Simulation summary

- Ag7Au2Al2 [C2/m]: r²SCAN reflectance (450 nm) 65 %, reflectance (550 nm) 64 %, reflectance (633 nm) 68 %, reflectance (650 nm) 70 %
- amorphous GeTeSe (atomic ratio Ge:Te:Se = 28:48:24): r2SCAN+rVV10 (remark: a learned potential made the glass) electronic dielectric constant 12.1, static dielectric constant 21.7
- Rh3Zn2Ge2 [R-3m]: r²SCAN quadrupole coupling size (Ge) 53.1 MHz, highest NQR line (Ge) 8.85 MHz
- gadolinium orthosilicate [C2/c], Gd–Si exchange defect, charge: 0: r²SCAN energy to exchange two nearby atoms 4.44 eV
- HfMn2Si2 [I4/mmm]: r²SCAN colour CIELAB (L*) 77, colour CIELAB (a*) -1, colour CIELAB (b*) 6, colour CIELAB (C*) 6
- TiNb4Te8 [P6_3/mmc], double counting: fixed, kelvin: 600: PBEsol+DMFT at 600 K with a fixed double counting magnetic ions' share of the states at the poorer edge of the gap by DMFT, taken as 0 if there is no gap or a wide band sets it 0.00 %
- o-hafnium(IV) oxide [Pca2_1], tantalum–yttrium complex (Ta_{Hf}–Y_{Hf}): HSE (remark: shallow levels aren't counted) highest stable charge 1 e
- RbLiZnS2 [C2/c], (100) in-plane biaxial strain of +3%: r²SCAN (remark: without LO-TO splitting) highest zone-center phonon 359 cm⁻¹
- Ba3Ca2(PO4)3F [P6_3/m]: r²SCAN mean Bader basin volume (Ba) 23.6 Å³, mean Bader basin volume (Ca) 12.8 Å³, mean Bader basin volume (P) 2.8 Å³, mean Bader basin volume (O) 15.8 Å³, mean Bader basin volume (F) 17.8 Å³
- interface between Y(0001) and Ta2O5(111): r2SCAN+rVV10 (remark: this method failed its lab check) work of separation 2.77 J/m², work of adhesion (at most twice the metal's surface energy) 2.42 J/m², contact angle 0 degrees
- Hg3TeS2F6 [P-3m1]: r2SCAN+rVV10 energy above hull 98 meV/atom, cohesive energy 2.74 eV/atom, density 6.21 g/cm³, formation energy with spin-orbit coupling -1.379 eV/atom
- Sr4SbNTe [Cmcm]: HSE06 + SOC undoped Seebeck coefficient (a, 600 K) -288 μV/K, undoped Seebeck coefficient (a, 900 K) -191 μV/K, undoped Seebeck coefficient (b, 600 K) -44 μV/K, undoped Seebeck coefficient (b, 900 K) -108 μV/K, undoped Seebeck coefficient (c, 600 K) -224 μV/K, undoped Seebeck coefficient (c, 900 K) -169 μV/K
- phosphorus(III) chloride [P6_3]: PET-MAD-S 1.6+D3(BJ) (machine-learned potential) lowest optical phonon at the zone centre (negative if imaginary) 47.67 cm⁻¹
- GaZr4S8 [F-43m]: r²SCAN mean Bader basin volume (Ga) 14.3 Å³, mean Bader basin volume (Zr) 13.0 Å³, mean Bader basin volume (S) 27.6 Å³
- CaPbGeBr6 [P-31c]: r2SCAN+rVV10 mean Bader charge (Ca) 1.56 e, mean Bader charge (Pb) 1.24 e, mean Bader charge (Ge) 1.03 e, mean Bader charge (Br) -0.64 e
- tetragonal Cs2HgO2(001) with a M-LiTa3O8(010) overlayer: r2SCAN+rVV10 with HSE06 band edges valence offset (film less substrate) -3.77 eV, conduction offset (film less substrate) -2.28 eV
- Fr2RbPuCl6 [Fm-3m]: r2SCAN+rVV10 shifted to the HSE06 gap onset of direct absorption at 10 per μm 6.28 eV, direct absorption at 589 nm 0.00 per μm, efficiency of an ideal solar cell 0.5 μm thick by direct absorption 0.0 %
- Sr3Zn2 [P4/mbm]: r²SCAN unscreened plasma energy of free electrons 2.75 eV, lowest plasmon 9.49 eV, plasmonic quality −ε1/ε2 at 633 nm 1.3, sunlight absorbed by an opaque piece 31 %, daylight through a 10 nm film 51 %
- gallium monobromide [C2/m], keeping the GaCl lattice: DFT-LDA (remark: doubtful: differences from other cells or methods may come from unequal k-meshes, smearings or other settings) lowest optical phonon at the zone centre (negative if imaginary) -29.41 cm⁻¹
- interface between Os(0001) and La2SiO5(100): r2SCAN+rVV10 spacing 2.19 Å
- (010)-oriented cadmium hydroxide fluoride surface [Pmn2_1]: HSE06, as a correction to r2SCAN+rVV10 surface ionisation energy by HSE06 8.02 eV, surface electron affinity by HSE06 at the most stable face 4.23 eV
- PbPtH2F8 [C2/m]: r2SCAN+rVV10 volume 12.7 Å³ per atom
- Ge2Sb2S5 [P-3m1]: HSE06 + SOC undoped conductivity over relaxation time (a, 300 K) 2.0 ×10¹⁸ per Ω m s, undoped conductivity over relaxation time (a, 600 K) 7.3 ×10¹⁸ per Ω m s, undoped conductivity over relaxation time (a, 900 K) 13 ×10¹⁸ per Ω m s, undoped conductivity over relaxation time (c, 300 K) 1.2 ×10¹⁸ per Ω m s, undoped conductivity over relaxation time (c, 600 K) 3.3 ×10¹⁸ per Ω m s, undoped conductivity over relaxation time (c, 900 K) 4.5 ×10¹⁸ per Ω m s
- (101)-oriented CaAu4Ag2 surface [I4/mmm], 8.5 Å thick film: r²SCAN surface energy 0.93 J/m²
- V3Pd2 [I4/mmm]: r²SCAN mean Bader charge (V) 0.44 e, mean Bader charge (Pd) -0.65 e
- CrWO3 [P2_1/c], 600 K: r2SCAN+U cubic forces at classical thermal displacements percent of harmonic 23, four phonon percent of heat carrying phonons scattering 8, tunnelling percent of conductivity 8
- ZnZr4S8 [R-3m]: r²SCAN mean Bader basin volume (Zn) 12.0 Å³, mean Bader basin volume (Zr) 12.7 Å³, mean Bader basin volume (S) 27.4 Å³
- CaAu4Zn2Ga [R-3m]: r²SCAN nearest neighbours (Au–Zn) 2.59 Å, nearest neighbours (Au–Ga) 2.65 Å, nearest neighbours (Ca–Au) 3.11 Å
- Ba3Co2RuO9 [Cm]: r2SCAN+U field gradient Vzz (Ru) -0.82 ×10²¹ V/m², field gradient's asymmetry (Ru) 0.60, quadrupole coupling size (Ru) 9.09 MHz, highest NQR line (Ru) 2.57 MHz
- CaCrF5 [C2/c]: r2SCAN+U volume 14.1 Å³ per atom; vs measured: volume = 14.11 Å³/atom (diffraction)
- Au7GaBi2 [P-4m2]: r²SCAN states at Fermi level with spin-orbit coupling 0.33 per eV per atom
- Sc2PtGa3 [P3m1]: DFT-LDA volume 16.9 Å³ per atom